Calculated properties

When Hf3BPb [Pm-3m] is calculated with LDA, the formation energy from the elements is -0.31 eV/atom.
We ran GGA-PBE on ordered Ta0.25Nb0.75B [Pmm2] and found that its mean atomic volume is 11.4 A^3/atom.
We ran GGA-PBEsol on NiAs-type TiAs [P63/mmc] and found that its mean atomic volume is 17.1 A^3/atom.
In experiments on Ti (P63/mmc), the plasma energy is 2.52 eV (Drude fit by eye to infrared optical constants). When Ti [Fm-3m] is calculated with AM05, the DOS near EF (about ±0.2 eV) is 1.656 states/eV per atom, the ⟨vF⟩ is 3.534 10⁵ m/s, the polarization-averaged intraband plasma energy is 6.007 eV, the orientation-averaged ρλ product is 5.273 10⁻¹⁶ Ω m² and the energy relative to hcp is 54.53 meV/atom.